Calculated properties

Formula, Symmetry, System, Functional, Remark, Result, expt.
Ba3Mn2V4O14F2, "C2/m, monoclinic", T = 300 K, r2SCAN+U, -, frequency below which heat is carried in 100 nm grains (50%) 55 cm-1; frequency below which heat is carried in 100 nm grains (90%) 327 cm-1, -
HfZrNi2, "Amm2, orthorhombic", -, SevenNet-l3i5 (machine-learned potential), -, bulk modulus 128 GPa, -
Sc4Rh3Ir, "I4/mmm, tetragonal", -, DFT-r2SCAN, -, interband ε2 (3 eV) 6.3; interband ε2 (5 eV) 15, -
MnGa2MoO8, "Cmmm, orthorhombic", -, DFT-HSE06, -, sizes of the largest moments within atomic spheres (Mn) 2.61 μB, -
TiFeO3, "R-3c, rhombohedral", -, DFT-r2SCAN, not the ground state, volume 10.5 Å³/atom, TiFeO3 (R-3): volume 10.53 Å³/atom (diffraction)
Lu5Os2O12, "C2/m, monoclinic", -, r2SCAN shifted to the HSE06 gap, -, refractive index at 589 nm (at 21° from b) 2.27; refractive index at 589 nm (at 3° from c) 2.37; refractive index at 589 nm (at 26° from a) 2.50, -
RbCoSbCl6, "P312, trigonal", -, r2SCAN+U+rVV10, -, energy above hull 55 meV/atom; density 2.91 g/cm³; formation energy with spin-orbit coupling -1.269 eV/atom, -
CaCu2, "Imma, orthorhombic", -, DFT-PBEsol, -, "density of states within about 0.2 eV of the Fermi level 0.381 states/eV per atom; shear modulus (Hill average) 29.00 GPa; Young's modulus (Hill average) 76.10 GPa; Drude plasma energy (mean over directions) 4.960 eV; resistivity times mean free path, ρλ (mean over directions) 13.88 10⁻¹⁶ Ω m²; Poisson's ratio (Hill average) 0.312", -
Sr2SnO4 (distrontium stannate), "Cmce, orthorhombic", Cr-for-Sn substitution, r2SCAN with HSE06 band edges, -, emission width at 300 K (hole capture at charge -1) 0.62 eV, -
Zr2TcAl3, P63/mmc, (11-20) surface, DFT-r2SCAN, -, work function 4.13 eV, -
V6MnRu5, "Immm, orthorhombic", -, DFT-r2SCAN, -, resistivity times mean free path along worst axis 10.8 ×10⁻¹⁶ Ω m²; spin polarisation of current 20 %, -
anti-ReO3 cuprous nitride, -, -, DFT-r2SCAN, -, band edge's slope at 300 K (valence edge at a fixed lattice) -0.19 meV/K; band edge's zero point shift (valence edge at a fixed lattice) -11 meV; band edge's shift at 300 K (valence edge at a fixed lattice) -57 meV, -
MgAg8Ga2, C2/m, -, DFT-r2SCAN, -, elastic constant (C44) 48.4 GPa; elastic constant (C55) 14.6 GPa; elastic constant (C66) 44.0 GPa; elastic constant (C15) -10.3 GPa; elastic constant (C25) -2.2 GPa; elastic constant (C35) 9.2 GPa, -
SO2 (sulfur(IV) oxide), "Aea2, orthorhombic", -1% axial strain in the [010] direction, HSE06+D3, -, "calculated smallest direct gap 5.188 eV; hole mass (harmonic mean over directions) 2.011 m_e; energy relative to the unstrained cell 0.130 meV/atom; uniaxial stress, positive in tension -0.093 GPa", -
CeH2I3, "P-1, triclinic", -, r2SCAN+rVV10, -, "sizes of spin moments (with spin-orbit coupling, Ce) 1.02 μB; net spin moment (with spin-orbit coupling) 0.99 μB per formula unit", -
PbCd2Se3, C2/c, "neutral F interstitial, 36-atom cell, from the pure elements", SevenNet-0+D3(BJ) (machine-learned potential), -, formation energy -1.99 eV, -
RbTl(BH4)2, "R-3m, rhombohedral", -, r2SCAN shifted to the HSE06 gap, -, refractive index at long wavelengths 1.69; electronic permittivity 2.87; refractive index at 589 nm 1.73; birefringence at long wavelengths 0.009; birefringence at 589 nm 0.009; Abbe number 32, -
CaZrH6, "Fm-3m, cubic", -, G0W0+BSE, -, binding energy of the lowest direct exciton 2.155 eV; energy of the lowest bright exciton 3.307 eV; refractive index at 589 nm with excitons 1.822, -
Cd2Sn2As2BiSb, C2, "+2.4% uniaxial strain along [100], other dimensions held", DFT-PBEsol, -, lowest optical phonon at the zone centre (negative if imaginary) 32.33 cm⁻¹, -
MgMnGaO4, P4122, -, r2SCAN+U, -, energy above hull 10 meV/atom; density 4.88 g/cm³, -
Cs2LiMo3F12, "R-3m, rhombohedral", -, r2SCAN+U, -, nearest neighbours (Mo–F) 2.02 Å; nearest neighbours (Li–F) 2.04 Å; nearest neighbours (Cs–F) 3.14 Å, -
ThSiSe, I4/mmm, -, DFT-r2SCAN, -, states at Fermi level with spin-orbit coupling 0.13 per eV per atom, -
cubic yttrium(III) oxide, "Ia-3, cubic", pair made of an O self-interstitial and a Ge-for-Y substitution, DFT-r2SCAN, -, binding energy (positive if they attract) (Ge_Y(+1) + O_i(+1) → Ge_Y–O_i(+2)) 0.46 eV; binding energy (positive if they attract) (Ge_Y(+1) + O_i(0) → Ge_Y–O_i(+1)) 0.53 eV; binding energy (positive if they attract) (Ge_Y(-1) + O_i(-2) → Ge_Y–O_i(-3)) -0.20 eV, -
Cs2K2O, Cmcm, -, DFT-r2SCAN, -, density 2.40 g/cm³; cohesive energy 1.75 eV/atom, -